First-principles data

A (001)-oriented surface of orthorhombic IrCo$_{6}$Ni$_{5}$ (#71) (10.4-Å-thick slab) was studied in DFT-PBEsol, where its calculated band gap equals 0.00 eV.

Within SevenNet-l3i5 (machine-learned potential), monoclinic Sr$_{4}$Y$_{3}$Sc$_{5}$O$_{16}$ (#6) is found to have a formation energy of -3.32 eV/atom.

Within r2SCAN+U+rVV10, tetragonal CsMo$_{2}$Br$_{7}$ (#141) is found to have a volume of 30.5 Å³/atom.

Within PBEsol with the coupling to phonons, orthorhombic YTe$_{3}$ (#63) is found to have a Sommerfeld coefficient γ of 2.68 mJ/(mol K²).

Within PET-OMat-S (machine-learned potential), Pd substituting for Au in CaMg2Au2 (P2/m) (1 in 12) is found to have a substitution energy of 0.09 eV.

Within DFT-r2SCAN, triclinic C$_{12}$H$_{12}$Br$_{4}$CuN$_{2}$ (#2) (under 8 GPa) is found to have a density of states within about 0.4 eV of the Fermi level of 0.076 states/eV per atom.

tetragonal Cd$_{5}$In$_{2}$S$_{8}$ (#119) was studied in DFT-PBEsol (remark: doubtful), where its static dielectric constant equals 10.2.

Zn3Ir (I4/mmm) was studied in DFT-r2SCAN, where its lowest optical phonon at the zone centre (negative if imaginary) equals 96.74 cm⁻¹.

Within r2SCAN+rVV10 with HSE06 band edges, V$_{O}$ in orthorhombic Te$_{2}$SO$_{7}$ (#31) (at (0, 0.06, 0.91), Wyckoff 2a) (remark: further charges may be stable; The perfect crystal gains by a distortion that a defect or a carrier set off in another calculation, so it is probably unstable at 0 K, and these numbers are for the undistorted form) is found to have an emission width at 300 K (electron capture at charge +2) of 0.74 eV.

Within DFT-r2SCAN, tetragonal Zr$_{8}$Sn (#139) is found to have a width of hyperbolic range of 0.00 eV and a mean interband ε2 from 800 to 2500 nm of 59.

orthorhombic Pr$_{3}$Sn$_{5}$ (#63) was studied in DFT-r2SCAN, where its mean interband ε2 from 800 to 2500 nm equals 38.

Within DFT-r2SCAN, La2ZrO5 (Pnma) is found to have a density of 5.95 g/cm³, an energy above competing phases of 20 meV/atom and a cohesive energy of 7.21 eV/atom.

Within DFT-HSE06, monoclinic LiGeVO$_{5}$ (#11) is found to have a calculated band gap of 3.86 eV.

monoclinic Zn$_{5}$In$_{2}$S$_{8}$ (#3) (temperature: 300) was studied in DFT-HSE06, where its lattice thermal conductivity in its best direction at 300 K by the Boltzmann equation in HSE06 equals 10.66 W/(m K), its mean lattice thermal conductivity with one isotope of each element at 300 K by the Boltzmann equation in HSE06 equals 9.64 W/(m K), its share of the heat-carrying phonons' scattering that is by four-phonon collisions at 300 K by the Boltzmann equation in HSE06 equals 10.0 %, its free path beyond which half of the heat is carried at 300 K by the Boltzmann equation in HSE06 equals 198.5 nm, its lattice thermal conductivity along a at 300 K by the Boltzmann equation in HSE06 equals 9.84 W/(m K) and its lattice thermal conductivity along b at 300 K by the Boltzmann equation in HSE06 equals 8.03 W/(m K).

Within r2SCANh, TiTaN3 (Ibca) is found to have a formation energy of -1.46 eV/atom.

When SrSe (Fm-3m) is measured, the bulk modulus is 45 GPa (powder, high-pressure X-ray diffraction). Within B3LYP, rock-salt SrSe is found to have a bulk modulus of 41 GPa.